tetragonal AuPt$_{3}$La$_{2}$Si$_{4}$ [P$\bar{4}$m2, No. 115] | r2SCAN meta-GGA | σ$_{abs}$/V for a small spherical nanoparticle in water at λ = 400–700 nm: 18 μm²/μm³ | σ$_{abs}$/V for a small spherical nanoparticle in water at λ = 700–1350 nm: 8.2 μm²/μm³
amorphous Fe80B12Si8 | r2SCAN meta-GGA (remark: a learned potential made the glass) | gravimetric density: 7.202 g/cm^3 | average CN: 12.345 | average bond distance: 2.513 Å | formation energy E$_{f}$: 0.001 eV per atom
orthorhombic Ga$_{3}$In$_{2}$Sb$_{3}$As$_{2}$ [Imm2, No. 44], (152) facet | r2SCAN+rVV10 | surface formation energy: 0.69 J/m²
monoclinic FeTlSe$_{2}$ [C2/m, No. 12] | DFT (PBEsol) (remark: not the ground state; doubtful) | length of lattice vector a: 11.65 Å | b: 5.193 Å | c-axis length: 6.857 Å | volumetric mass density: 7.579 g/cm^3 | mean nearest-neighbour distance: 2.443 Å | β (conventional cell): 117.9 degrees [expt.: a = 11.968, b = 5.48, c = 7.095 Å (powder X-ray diffraction, on the paper's own axes)]
tetragonal RuNb$_{3}$ [P4/mmm, No. 123] | LDA (VWN) | DOS near E$_{F}$ (about ±0.2 eV): 0.711 states/eV per atom | avg. Fermi velocity v$_{F}$: 4.365 10⁵ m/s
trigonal Pb$_{3}$SeTe$_{2}$ [P$\bar{3}$m1, No. 164] | r2SCAN meta-GGA | volume per atom: 33.0 Å³ per atom
trigonal Al$_{3}$Ca$_{3}$SbSi$_{2}$O$_{14}$ [P321, No. 150] | r2SCAN meta-GGA | shortest Si–O bond length: 1.60 Å | shortest Al–O bond length: 1.76 Å | shortest Sb–O bond length: 1.97 Å | shortest Ca–O bond length: 2.38 Å
monoclinic C$_{6}$H$_{8}$F$_{12}$N$_{4}$Ta$_{2}$ [P2$_{1}$/c, No. 14] | r2SCAN+rVV10 | enthalpy of formation: -1.58 eV per atom
GeS(100) (Pnma) on top of MgS(100) (Fm$\bar{3}$m) | r2SCAN+rVV10 with HSE06 band edges | valence band offset E$_{v}$(GeS) − E$_{v}$(MgS): 1.08 eV | conduction band offset E$_{c}$(GeS) − E$_{c}$(MgS): -1.07 eV
orthorhombic CdHgS$_{2}$ [Pna2$_{1}$, No. 33], N$_{S}$ center, on the 4a site, fractional coordinates 0.08, 0.62, 0.63 | r2SCAN+rVV10 with HSE06 band edges | number of unpaired electrons in the +3 charge state: 2 | number of unpaired electrons in the +2 charge state: 1 | number of unpaired electrons in the +1 charge state: 0.00 | number of unpaired electrons in the -1 charge state: 0.00
monoclinic NH$_{4}$NaPO$_{3}$F·H$_{2}$O [Pc, No. 7] | r2SCAN+rVV10 | shear modulus of elasticity: 14.7 GPa | elastic modulus: 38.9 GPa | Poisson ratio (ν): 0.32 | volumetric mass density: 2.02 g/cm^3 | bulk modulus: 35.8 GPa | universal elastic anisotropy index: 0.49
hexagonal V$_{2}$GeN [P6$_{3}$/mmc, No. 194], double counting: fixed, bands: pbesol, kelvin: 600 | PBEsol+DMFT at 600 K with a fixed double counting | magnetic-ion share of the DMFT DOS at the gap edge where that share is smaller (0 if gapless or if a wide band sets the gap): 0.00 %
cubic Cu$_{2}$O [Pn$\bar{3}$m, No. 224], Na interstitial migration, cuprite, singly positive | r2SCAN meta-GGA | 3D migration energy barrier E$_{m}$: 0.13 eV
trigonal NbMgTeO$_{6}$ [P$\bar{3}$1c, No. 163] | r2SCAN meta-GGA | average Bader charge of Mg: 1.79 e | average Bader charge of Nb: 2.77 e | average Bader charge of Te: 2.95 e | average Bader charge of O: -1.25 e
β-AlGaO$_{3}$–β-Al$_{1.25}$In$_{0.25}$Ga$_{0.5}$O$_{3}$ heterointerface on a ($\bar{2}$01) β-Ga$_{2}$O$_{3}$ substrate | a dielectric-dependent hybrid with spin–orbit coupling (remark: this method failed a lab check: barrier for holes) | valence band offset E$_{v}$(β-AlGaO$_{3}$) − E$_{v}$(β-Al$_{1.25}$In$_{0.25}$Ga$_{0.5}$O$_{3}$): -0.066 eV
Na4AlV3O8 [C2/m] | r2SCAN+U | n-type DOS effective mass: 2.5 m_e | effective DOS N$_{c}$ (T = 300 K): 1e+20 cm^-3 | gap to the next-higher conduction band in the same spin channel: 0.36 eV | energy separation to the opposite-spin conduction band minimum: 0.18 eV | valence-band hole effective mass: 3.8 m_e | hole density-of-states effective mass: 3.8 m_e